Within r2SCAN, fcc elemental lead is found to have a net magnetic moment μ of 0.0 Bohr magnetons per atom. Within r2SCAN, Na₂CePuS₄ [P2/m, #10] is found to have an average volume per atom of 24 Å^3/atom. Within r²SCAN+U, MnCrGeF₆ [Cc, #9] is found to have a mean Bader atomic volume of manganese of 12.0 Å^3, a mean Bader atomic volume of chromium of 13.6 Å^3, a mean Bader atomic volume of germanium of 18.3 Å^3 and a mean Bader atomic volume of fluorine of 15.8 Å^3. The B_Al–B_Al pair in w-aluminium nitride was studied in HSE06 (remark: some electrons of B_Al–B_Al(-2) may be the host's own), where its total magnetisation (charge state -2) equals 0 μ_B. Within r2SCAN, GdB6 on β-Ga2O3(-201) is found to have an interfacial energy per unit area (γ_int) of -2.25 J m⁻². Zr₂Ag [I4/mmm, #139] was studied in PBEsol, where its N(E) within ~0.2 eV of E_F equals 0.660 states/eV per atom and its ⟨v_F⟩ equals 4.049 10⁵ m/s. YPt₂Al₅ [Immm, #71] was studied in r2SCAN, where its g(E_F) equals 0.26 per eV per atom. Within r2SCAN, Ag₃PdGaO₄ [P3̄m1, #164] is found to have an E_form of -0.8 eV atom⁻¹. LaPaN₂Te [I4mm, #107] was studied in r2SCAN, where its d_NN(Pa–N) equals 2.21 Å, its d_NN(La–N) equals 2.44 Å and its d_NN(Pa–Te) equals 3.54 Å. MnPdNiGa [I4̄m2, #119] (+2% biaxial strain in the (001) plane, other dimensions held) was studied in SCAN, where its N(E) within ~0.2 eV of E_F equals 0.387 states/eV per atom, its ⟨v_F⟩ equals 6.351 10⁵ m/s, its near-E_F spin polarization equals 2.27 % and its maximum site-projected spin moment equals 3.880 μ_B. TiO2-II [Pbcn] was studied in HSE06, where its theoretical energy band gap equals 4.2 eV. In the lab, TiO2 (Pbcn) shows a band gap of 3.18 eV (powder, nanostructure, valence-loss EELS and UV-VIS diffuse reflectance). Within r²SCAN+rVV10, Zr-La-Al-Hf-O glass (cation ratio Zr:La:Al:Hf = 44:22:20:14) (remark: a learned potential made the glass) is found to have an average Z*(Al) of 2.94 e, an average Z*(Hf) of 4.82 e, an average Z*(La) of 4.22 e, an average Z*(O) of -2.43 e and an average Z*(Zr) of 4.95 e. Sr3ZnN2O [P4/mmm] was studied in PET-OMAD-S (machine-learned potential), where its bulk modulus K equals 75 GPa. MgZr5Sb3 [P63/mcm] was studied in r2SCAN, where its interband part of Im ε(ω) at a photon energy of 3 eV equals 13 and its interband part of Im ε(ω) at a photon energy of 5 eV equals 12. Within r2SCAN, Cu3BSe4 [I-42m] is found to have an absorption cross section per particle volume (C_abs/V) for a small sphere immersed in water, 400 to 700 nm of 18 μm²/μm³ and an absorption cross section per particle volume (C_abs/V) for a small sphere immersed in water, 700 to 1350 nm of 22 μm²/μm³. Within r2SCAN, the (201) surface of B20 CoSi [P213] (no spin) is found to have a WF of 4.9 eV. In the lab, CoSi (P213) shows a work function of 4.87 eV (polycrystal). germanium [P4₃2₁2, #96] (+1.5% biaxial strain in the (100) plane) was studied in revPBE0, where its theoretical energy band gap equals 1.5 eV. Within BLYP, HfIr [P4/mmm, #123] is found to have a N(E) within ~0.2 eV of E_F of 0.980 states/eV per atom, a ⟨v_F⟩ of 4.171 10⁵ m/s, an elastic stiffness constant C11 of 179.5 GPa, an elastic stiffness constant C12 of 199.1 GPa, an elastic stiffness constant C13 of 197.0 GPa and an elastic stiffness constant C33 of 240.7 GPa. Within r2SCAN, Na2Ti3O7-type lithium trititanate is found to have a self-trapped electron level depth of 1.20 eV, an electron self-trapping energy of 0.43 eV and a Ti-centered electron polaron level depth of 1.20 eV. Within r2SCAN, Zn₂(SeO₃)F₂ [Pnma, #62] is found to have a root-mean-square displacement of Zn along one axis at 298 K of 0.085 Å, a root-mean-square displacement of Se along one axis at 298 K of 0.077 Å, a root-mean-square displacement of O along one axis at 298 K of 0.096 Å and a root-mean-square displacement of F along one axis at 298 K of 0.102 Å. NaInTiF₆ [P312, #149] was studied in PBEsol, where its Debye characteristic temperature from elastic data equals 200.5 K. Within LDA, BaTm₂CuO₅ [Pnma, #62] (remark: 4f moments left out) is found to have a site-resolved spin magnetic moment of Cu of 0.51 μ_B. L12 HoAl₃ was studied in r2SCAN, where its Fermi-level DOS projected onto Ho 5d orbitals (per eV per Ho atom) equals 0.42 and its Fermi-level DOS projected onto Al 3p orbitals (per eV per Al atom) equals 0.17. Within r2SCAN, CePt₃Be₂ [P6/mmm, #191] is found to have a mean Bader atomic volume of cerium of 18.9 Å^3, a mean Bader atomic volume of platinum of 23.0 Å^3 and a mean Bader atomic volume of beryllium of 2.3 Å^3.